Computed values

Q: What does DFT-r2SCAN give for BeAlCrO4 (No. 91)?
A: The cell volume per atom is 8 Å³/atom.

Q: What does r2SCAN-L give for B2 IrAl (Pm-3m) (+0.75% biaxial strain in the (110) plane)?
A: The cell volume per atom is 14 Å³/atom.

Q: What does SG4 give for CdSnSb2 (I-42d)?
A: The cell volume per atom is 34 Å³/atom.

Q: What does DFT-r2SCAN give for FePt2Cu (I4/mmm)?
A: The cell volume per atom is 14 Å³/atom.

Task: estimate the PET-OMat-S (machine-learned potential) result for Cs3YF6 (Fm-3m).
Answer: cell volume per atom 25 Å³/atom
Experiment gives Cs3YF6 (I4/mmm) a volume of 23.21 Å³/atom (diffraction).

Q: What does DFT-r2SCAN give for Ca2NF (No. 141)?
A: The cell volume per atom is 15 Å³/atom.

Task: estimate the DFT-HSE06 result for MnAl6 (Cmcm) (-1.6% uniaxial strain along [010]).
Answer: cell volume per atom 15 Å³/atom

Task: estimate the DFT-r2SCAN result for Cs3GeF7 (P4/mbm).
Answer: cell volume per atom 20 Å³/atom
Experimentally, it has a volume of 20.06 Å³/atom (diffraction).